[DFT-r2SCAN] zinc-blende AlAs: volume per atom = 22.9 Å³/atom; vs expt.: volume 22.67 Å³/atom (diffraction)
[DFT-HSE06] RbO2H (Cmc21): computed bandgap = 4.73 eV
[r²SCAN+rVV10] Li2BaSnS4 (I-42m): magnetization M = 0.00 μB per atom
[DFT-r2SCAN] B2 LaMg (Pm-3m): volume per atom = 31.4 Å³/atom; vs expt.: volume 31.29 Å³/atom (diffraction)
[DFT-r2SCAN] BiAsSe2Te, two-dimensional crystal, bilayer, 180° twist, Te on top of Bi (remark: doubtful): IP = 5.90 eV
[DFT-HSE06] Na4TlI5 (I4/m, No. 87): computed bandgap = 3.75 eV
[PET-MAD-S 1.6 (machine-learned potential)] D022 NbAl3, uniaxial [110] strain of +2%, laterally clamped: frequency of the lowest Γ-point optical mode (negative values denote imaginary frequencies) = 184.2 cm⁻¹
[DFT-PBE] B1 CaO: directional harmonic mean hole mass ⟨1/mh*⟩⁻¹ = 0.866 m₀
[DFT-r2SCAN] Co8H (R-3m, No. 166): crystal density = 8.80 g/cm3, cohesive energy per atom = 4.43 eV per atom, DOS at EF = 0.56 per eV per atom
[DFT-PBE] Zr6FeIn2 (P-62m, No. 189): volume per atom = 21.6 Å³/atom
[DFT-r2SCAN] Pb2AlSbO6 (Fm-3m): ΔHf = -1.84 eV per atom
[DFT-r2SCAN] Cr3C (Pnma, No. 62): maximum local magnetic moment = 1.24 μB, saturation magnetisation μ_0M_s = 0.01 T, abs(P(EF)) = 15 %, energy gain of the FM state over the most stable alternative spin configuration = -9 meV per magnetic atom